Calculations on La₂NiVO₆ (space group R3̄) (at 4.5 GPa) with HSE06 hybrid DFT yield a magnetization M of 0.10 μB per atom.
With DFT (PBEsol), we obtain for ZrTa₂C₃ (space group P3̄m1) a magnetization M of 0.00 μB per atom.
Calculations on C8H12Cl4N4O2V2 (space group P-1) (at 0.5 GPa) with r²SCAN+rVV10 yield a magnetization M of 0.06 μB per atom.
Calculations on Eu₄Cd₂TlPb (space group P4/mmm) with r2SCAN meta-GGA yield a magnetization M of 0.00 μB per atom.
Calculations on Sr₂Ir₃O₈ (space group C2/m) with r2SCAN meta-GGA yield a magnetization M of 0.00 μB per atom.
With r2SCAN meta-GGA, we obtain for Sr₂IrO₃ (space group Immm) a magnetization M of 0.00 μB per atom.
With r2SCAN meta-GGA, we obtain for Ru₂Cu₄Si (space group Cm) a magnetization M of 0.00 μB per atom.
With r2SCAN meta-GGA, we obtain for tetrataenite (NiFe) (+2.25% shear strain between [100] and [001]) a magnetization M of 1.77 μB per atom. Experimentally, unstrained Fe0.5Ni0.5 (alloy, Fm-3m) has a saturation moment per atom of 1.69 μB (experimental value quoted from Swartzendruber et al.).
Calculations on Ba2MnZn2As2O2 (space group I4/mmm) (spins alternating (101) planes) with HSE06 hybrid DFT yield a magnetization M of 0.00 μB per atom.
With r2SCAN meta-GGA, we obtain for MnFeB₂ (space group P2₁/m) a magnetization M of 1.04 μB per atom. Measurements on MnFeB2 (alloy, Pnma) find a saturation moment per atom of 0.6816 μB (magnetometry).
Calculations on Sc₄Co₃Ga (space group P4/mmm) with r2SCAN meta-GGA yield a magnetization M of 0.27 μB per atom.
Calculations on ThAl (space group Cmcm) with r2SCAN meta-GGA yield a magnetization M of 0.00 μB per atom.
With DFT (PBEsol), we obtain for YZrCo₂ (space group P4/mmm) (remark: doubtful) a magnetization M of 0.23 μB per atom.
With r2SCAN meta-GGA, we obtain for Cu₄MgO₃ (space group P4̄m2) a magnetization M of 0.00 μB per atom.
With r²SCAN+rVV10, we obtain for ilmenite-type KSbO₃ a magnetization M of 0.00 μB per atom.
Calculations on RuCo2NiAl4 (space group P4/mmm) (-1.2% biaxial strain in the (100) plane) with HSE06 hybrid DFT yield a magnetization M of 0.20 μB per atom.